Computed values

Sn$_{4}$Pd$_{3}$ScLa$_{2}$ (P$\bar{4}$m2)
functional: r2SCAN meta-GGA
shear modulus: 27.2 GPa
Young's modulus: 74.1 GPa
Poisson ratio: 0.36
density: 7.82 g/cm³
hydrostatic bulk modulus: 88.5 GPa
universal anisotropy index: 0.33

Ba2Zn2Bi3 (Cmcm)
functional: r2SCAN+rVV10
shear modulus: 16.4 GPa
Young's modulus: 42.8 GPa
Poisson ratio: 0.31
density: 7.83 g/cm³
hydrostatic bulk modulus: 36.6 GPa
universal anisotropy index: 0.85

ZnLaSi (P$\bar{6}$m2)
functional: GGA-PBEsol
shear modulus: 62 GPa
Young's modulus: 148 GPa

Fe$_{2}$B$_{7}$ (Pbam)
functional: r2SCAN meta-GGA
shear modulus: 215 GPa
Young's modulus: 508 GPa
Poisson ratio: 0.18
density: 4.83 g/cm³
hydrostatic bulk modulus: 262 GPa
universal anisotropy index: 0.18

La$_{4}$N$_{2}$TeSe$_{2}$ (C2/m)
functional: r2SCAN+rVV10
shear modulus: 25.1 GPa
Young's modulus: 63.1 GPa
Poisson ratio: 0.26
density: 5.66 g/cm³
hydrostatic bulk modulus: 37.9 GPa
universal anisotropy index: 1.3

RbV(HPO$_{3}$)$_{2}$ (Cmc2$_{1}$)
functional: r2SCAN+U
shear modulus: 27.5 GPa
Young's modulus: 70.0 GPa
Poisson ratio: 0.27
density: 3.11 g/cm³
hydrostatic bulk modulus: 37.1 GPa
universal anisotropy index: 3.4

Pb$_{3}$La$_{5}$Se (P6$_{3}$/mcm)
functional: r2SCAN meta-GGA
shear modulus: 30.9 GPa
Young's modulus: 77.7 GPa
Poisson ratio: 0.26
density: 7.83 g/cm³
hydrostatic bulk modulus: 52.0 GPa
universal anisotropy index: 0.25

C$_{14}$H$_{13}$NO$_{2}$ (P$\bar{1}$)
functional: r2SCAN+rVV10
shear modulus: 4.4 GPa
Young's modulus: 11.6 GPa
Poisson ratio: 0.33
density: 1.37 g/cm³
hydrostatic bulk modulus: 10.6 GPa
universal anisotropy index: 3.2

Ni$_{15}$Sc$_{6}$Si$_{7}$ (R3m)
functional: r2SCAN meta-GGA
shear modulus: 87 GPa
Young's modulus: 220 GPa

C$_{15}$H$_{22}$O$_{3}$ (P1)
functional: r2SCAN+rVV10
shear modulus: 6.4 GPa
Young's modulus: 16.2 GPa
Poisson ratio: 0.28
density: 1.27 g/cm³
hydrostatic bulk modulus: 11.8 GPa
universal anisotropy index: 1.2

C$_{9}$H$_{14}$ClNO$_{4}$ (P$\bar{1}$)
functional: r2SCAN+rVV10
shear modulus: 6.4 GPa
Young's modulus: 16.3 GPa
Poisson ratio: 0.28
density: 1.54 g/cm³
hydrostatic bulk modulus: 11.7 GPa
universal anisotropy index: 1.5

Nb5W4Mo (P4/mmm)
functional: r2SCAN meta-GGA
shear modulus: 77.8 GPa
Young's modulus: 211 GPa
Poisson ratio: 0.35
density: 12.8 g/cm³
hydrostatic bulk modulus: 240 GPa
universal anisotropy index: 0.53

SrHfRh2 (P4/mmm)
functional: r2SCAN meta-GGA
shear modulus: 43.3 GPa
Young's modulus: 114 GPa
Poisson ratio: 0.32
density: 9.82 g/cm³
hydrostatic bulk modulus: 104 GPa
universal anisotropy index: 0.39

tsumoite (bismuth monotelluride)
functional: r2SCAN+rVV10
shear modulus: 19.3 GPa
Young's modulus: 48.3 GPa
Poisson ratio: 0.25
density: 8.00 g/cm³
hydrostatic bulk modulus: 30.4 GPa
universal anisotropy index: 2.1
lab value: density = 8.16 g/cm³ (tsumoite, hexagonal)

In$_{4}$Pd$_{4}$Sr$_{3}$ (Immm)
functional: r2SCAN meta-GGA
shear modulus: 21.2 GPa
Young's modulus: 57.4 GPa
Poisson ratio: 0.36
density: 7.24 g/cm³
hydrostatic bulk modulus: 66.5 GPa
universal anisotropy index: 2.2

copper magnesium tin selenide (P$\bar{4}$2m)
functional: r2SCAN meta-GGA
shear modulus: 22.6 GPa
Young's modulus: 60.1 GPa
Poisson ratio: 0.33
density: 5.07 g/cm³
hydrostatic bulk modulus: 59.4 GPa
universal anisotropy index: 0.88
lab value: Cu2MgSnSe4 (tetragonal, I-42m): density = 5.197 g/cm³ (polycrystal, calculated from X-ray cell)

AlHf$_{3}$O (Cmcm)
functional: GGA-PBEsol
shear modulus: 84 GPa
Young's modulus: 215 GPa

Bi$_{2}$SO$_{10}$Te$_{2}$ (C2/c)
functional: r2SCAN meta-GGA
shear modulus: 23.1 GPa
Young's modulus: 58.1 GPa
Poisson ratio: 0.26
density: 6.41 g/cm³
hydrostatic bulk modulus: 38.1 GPa
universal anisotropy index: 1.8

orthorhombic antimony(III) selenide
functional: r2SCAN+rVV10
shear modulus: 9.8 GPa
Young's modulus: 25.3 GPa
Poisson ratio: 0.29
density: 5.35 g/cm³
hydrostatic bulk modulus: 16.8 GPa
universal anisotropy index: 2.0
lab value: density = 5.81 g/cm³ (orthorhombic), bulk modulus = 30 GPa (powder, pressure-volume equation of state)

Mg$_{2}$YSbO$_{6}$ (C2/m)
functional: r2SCAN meta-GGA
shear modulus: 74 GPa
Young's modulus: 184 GPa

Ni$_{2}$USi$_{2}$ (I4/mmm)
functional: r2SCAN meta-GGA
shear modulus: 76.2 GPa
Young's modulus: 195 GPa
Poisson ratio: 0.28
density: 9.15 g/cm³
hydrostatic bulk modulus: 147 GPa
universal anisotropy index: 0.04

ordered LaSe$_{1.75}$S$_{0.25}$ (P1)
functional: r2SCAN+rVV10
shear modulus: 38.9 GPa
Young's modulus: 98.4 GPa
Poisson ratio: 0.26
density: 6.18 g/cm³
hydrostatic bulk modulus: 69.4 GPa
universal anisotropy index: 0.26

Ti3Pd4P4 (Pm)
functional: r2SCAN meta-GGA
shear modulus: 65.4 GPa
Young's modulus: 172 GPa
Poisson ratio: 0.32
density: 6.84 g/cm³
hydrostatic bulk modulus: 154 GPa
universal anisotropy index: 0.32

Ga$_{2}$PtIrBa (P4/nmm)
functional: r2SCAN meta-GGA
shear modulus: 36.3 GPa
Young's modulus: 96.4 GPa
Poisson ratio: 0.33
density: 10.7 g/cm³
hydrostatic bulk modulus: 92.8 GPa
universal anisotropy index: 0.14